Calculated properties

| crystal | symmetry | system | functional | remark | result | expt. |
|---|---|---|---|---|---|---|
| HgCdTe (Hg content 62.5%)/MgSeTe (Te content 75%) heterojunction on a (001) CdTe substrate | - | - | HSE06 + SOC | - | conduction-band offset (second layer minus the first layer) 1.55 eV; valence-band offset (first layer minus the second layer) 0.929 eV; theoretical energy gap of the first layer 0.210 eV; theoretical energy gap of the second layer 2.69 eV | - |
| Sc₂Ru₂Si₂C | C2/m | - | DFT (r2SCAN) | - | C 2p orbital occupancy per atom 3.1; C 2p-band center vs. E_F (occupied states) -4.73 eV | - |
| ScHf | P6̄m2 | - | DFT-PBEsol | - | incompressibility 84 GPa | - |
| PtWO4 | Cmmm | - | r2SCAN+U | - | V/N 14.7 Å3/atom | - |
| NH4VBP2O8(OH) | P21/c | - | r2SCAN+U | - | N 2p orbital occupancy per atom 4.2; barycentre of the filled part of the N 2p band referenced to the valence band edge E_v -8.66 eV; H 1s orbital occupancy per atom 0.4; barycentre of the filled part of the H 1s band referenced to the valence band edge E_v -8.76 eV; V 3d orbital occupancy per atom 3.1; barycentre of the filled part of the V 3d band referenced to the valence band edge E_v -2.22 eV | - |
| Bi₆WO₁₂ | R3̄ | electrons as charge carriers | r2SCAN + SOC | - | Seebeck coefficient S at T = 600 K and doping concentration 1e+18 cm⁻³ -611 μV K⁻¹; Seebeck coefficient S at T = 600 K and doping concentration 1e+19 cm⁻³ -414 μV K⁻¹; Seebeck coefficient S at T = 600 K and doping concentration 1e+20 cm⁻³ -233 μV K⁻¹; Seebeck coefficient S at T = 600 K and doping concentration 1e+21 cm⁻³ -108 μV K⁻¹ | - |
| Rh₅Pt₂ | I4/mmm | - | DFT (r2SCAN) | - | theoretical SOC-corrected band gap 0.00 eV | - |
| Ag5In2Sn2 | P-1 | - | DFT (r2SCAN) | - | Ag 4d partial density of states at the Fermi level per eV per Ag atom 0.042; In 5s partial density of states at the Fermi level per eV per In atom 0.12; In 5p partial density of states at the Fermi level per eV per In atom 0.32; Sn 5s partial density of states at the Fermi level per eV per Sn atom 0.088; Sn 5p partial density of states at the Fermi level per eV per Sn atom 0.39 | - |
| V₂Co₃ | I4/mmm | under 16 GPa pressure | MS-B86bl | - | V/N 10.7 Å3/atom | - |
| Ba2UMoO6 | Fm-3m | - | hybrid DFT (HSE06) | - | maximum magnitude of the atomic-sphere moment μ(Mo) 1.63 μ_B; maximum magnitude of the atomic-sphere moment μ(U) 0.90 μ_B | - |
| InMo₃Se₃ | P6₃/m | electrons as charge carriers | HSE06 + SOC | - | maximum power factor divided by relaxation time at 600 K 6.3 ×10¹⁰ W/(m K² s); maximum power factor divided by relaxation time at 900 K 5.9 ×10¹⁰ W/(m K² s) | - |
| YSc₃Hf | P1̄ | - | DFT (r2SCAN) | - | d ln μ/d ln V of the magnetic moment μ 0.18; K 59.2 GPa | - |
| Sr3B6O11(OH)2 | P-1 | - | DFT (r2SCAN) | - | C24 -16.7 GPa; C25 4.8 GPa; C26 -13.3 GPa; C34 -7.6 GPa; C35 -18.4 GPa; C36 -3.6 GPa | - |
| Pt₉Sn₂Ge | P4/mmm | - | hybrid DFT (HSE06) | - | theoretical energy gap 0.00 eV | - |
| P4/mmm PdHg(110) on I-42d CuInSe2(110) | - | - | r2SCAN+rVV10 | - | shortest distance across the interface 2.62 Å; interface dipole barrier -0.19 eV | - |
| Mg₂HfZr₃N₆ | C2/m | - | DFT (r2SCAN) | - | heat of formation -1.72 eV per atom | - |
| GdVO4 | I41/amd | - | r2SCAN+U | - | incompressibility 134 GPa | bulk modulus = 114.6 GPa (powder, ultrasonic measurements) |
| BiScO₄ | P2/c | - | DFT (r2SCAN) | - | theoretical E_P at the smallest direct gap 0.45 eV | - |
| palmierite-type Ba₃P₂O₈ | - | strained +6.75% in shear between [11̄00] and [112̄0] | hybrid DFT (HSE06) | - | theoretical direct band gap 7.043 eV | - |
| Im-3m W(100) on P213 RhSi(100), fit 4 | - | - | r2SCAN+rVV10 | - | work of separation (WoS) 4.81 J/m2; shortest distance across the interface 2.53 Å | - |
| cubic perovskite CsCaCl₃ | - | - | PBE0 | - | theoretical E_g^dir 7.64 eV | - |
| Y₆ZnGe₂S₁₄ | P3 | - | derived from DFT (r2SCAN) | - | energy gap E_g of the r²SCAN calculation used as input to G₀W₀ 2.52 eV | - |
| Rb₃Tl₂InCl₆ | C2/m | - | r2SCAN+rVV10 | - | DOS effective mass m_d* of the conduction band 0.50 m_e; conduction-band effective DOS at 300 K 8.8e+18 cm^-3; spacing of the two lowest CBs 0.54 eV; effective mass (holes) 7.6 m_e; density-of-states mass m_d* for holes 7.2 m_e; N_V (300 K) 4.8e+20 cm^-3 | - |
| Ca₂PdO₄ | Pbam | Oᵢ, chemical potentials set by the host's decomposition products | r2SCAN with HSE06 band edges | further charges may be stable | ΔE_f(q = 0) with the Fermi energy at the VBM 1.19 eV; ΔE_f(q = -1) with the Fermi energy at the VBM 3.03 eV | - |
| TlCd5O(OH)6F5 | Pm | - | hybrid DFT (HSE06) | - | theoretical E_g^dir 2.75 eV; theoretical SOC-corrected band gap 2.75 eV | - |
| Rb7LiSi8 | Pa-3 | - | DFT (r2SCAN) | - | heat of formation -0.16 eV per atom | - |
| Ge₂ON₂ | Cmc2₁ | Al_Ge | DD-RSH-CAM | further charges may be stable | trap level E_t − E_v (0/1-) 2.05 eV; trap depth E_c − E_t (0/1-) 3.67 eV | - |
| LaAuN | I4/mmm | - | DFT (r2SCAN) | - | V/N 20.8 Å3/atom | - |
| Sr₂RhCu₂ | Immm | - | DFT (r2SCAN) | - | C44 19.8 GPa; C55 12.2 GPa; C66 43.4 GPa | - |
| Zr₃GeO₈ | P4̄3m | - | SevenNet-l3i5 (machine-learned potential) | - | heat of formation -2.92 eV per atom | - |
| marcasite-type RuAs₂ | Pnnm | structure relaxed at the r²SCAN level | r2SCAN0 | - | theoretical E_g^dir 2.34 eV | - |
| Y₂Al₃Si | Pmm2 | - | DFT (r2SCAN) | - | zz component of the Si electric-field-gradient tensor in its principal axis system -0.94 ×10²¹ V/m²; Si-site field-gradient asymmetry parameter 0.75 | - |